The first ionization potential of C is 11.26 eV.

The measured first ionization potential of Au is 9.23 eV.

In the gas phase, Rb has a first ionization potential of 4.18 eV as a free atom.

The first ionization potential of Ra is 5.28 eV.

In the gas phase, At has a first ionization potential of 9.32 eV as a free atom.

Tables give the first ionization potential of W as 7.86 eV.